Calculated properties

delafossite copper aluminum oxide in No. 166 by r2SCAN => total magnetic moment per atom 0.00 Bohr magnetons per atom
SnNiF₄ in No. 15 by HSE06 => total magnetic moment per atom 0.00 Bohr magnetons per atom
Zn₃AuZr₄ in No. 25 by r2SCAN => total magnetic moment per atom 0.00 Bohr magnetons per atom
CdEuGeS₄ in No. 40 by r²SCAN+D3 (remark: in its own antiferromagnetic order) => total magnetic moment per atom 0.00 Bohr magnetons per atom
UMg₂BaN₄ in No. 42 by r2SCAN => total magnetic moment per atom 0.00 Bohr magnetons per atom
C14 Laves phase Co₂Ta by r2SCAN => total magnetic moment per atom 1.06 Bohr magnetons per atom
VCrTe₄ in No. 14 by r²SCAN+rVV10 => total magnetic moment per atom 0.83 Bohr magnetons per atom
Al₂Co in No. 139, fixed RuAl₂ cell by mTASK => total magnetic moment per atom 0.33 Bohr magnetons per atom
HgTe in Pnnm by r²SCAN+rVV10 => total magnetic moment per atom 0.00 Bohr magnetons per atom
Zr4WMn5 in P4/mmm, on the lattice of Ti4WMn5 by PBEsol (remark: doubtful) => total magnetic moment per atom 0.09 Bohr magnetons per atom
CdSnSbP in Cc by r²SCAN+rVV10 => total magnetic moment per atom 0.00 Bohr magnetons per atom
cubic cesium lead bromide by r2SCAN => total magnetic moment per atom 0.00 Bohr magnetons per atom
Nb₁₅Sr₂₄SbO₆₄ in No. 160 by r2SCAN => total magnetic moment per atom 0.00 Bohr magnetons per atom
TaLiO₂ in No. 194 by r2SCAN => total magnetic moment per atom 0.00 Bohr magnetons per atom
RuMnNbTi in No. 216, (1 1 0) slab, 6.5 Å thick film by r2SCAN (remark: doubtful) => total magnetic moment per atom 0.43 Bohr magnetons per atom
NiPtCoFe in No. 47 by LDA => total magnetic moment per atom 1.35 Bohr magnetons per atom [measured: Fe0.25Co0.25Ni0.25Pt0.25 (alloy, Fm-3m): saturation moment per atom 1.456 μB (50 K, isothermal magnetization curve)]
NdZn5 in P6/mmm by r2SCAN (remark: 4f moments left out) => total magnetic moment per atom 0.00 Bohr magnetons per atom
Na3MoF6 in P21/c by r²SCAN+U => total magnetic moment per atom 0.30 Bohr magnetons per atom
MnCr₃ in No. 123 by r2SCAN => total magnetic moment per atom 0.21 Bohr magnetons per atom
Dy2UC3 in C2/m by r2SCAN (remark: 4f moments left out) => total magnetic moment per atom 0.00 Bohr magnetons per atom
Sn₄SrNa₂ in No. 15 by r2SCAN => total magnetic moment per atom 0.00 Bohr magnetons per atom
MoRbF₄ in No. 14 by r²SCAN+U => total magnetic moment per atom 0.00 Bohr magnetons per atom
Gd₂Ba₃O₅Br₂ in No. 139 by r2SCAN => total magnetic moment per atom 0.00 Bohr magnetons per atom
AuPuI6 in P-1 by r²SCAN+rVV10 => total magnetic moment per atom 0.00 Bohr magnetons per atom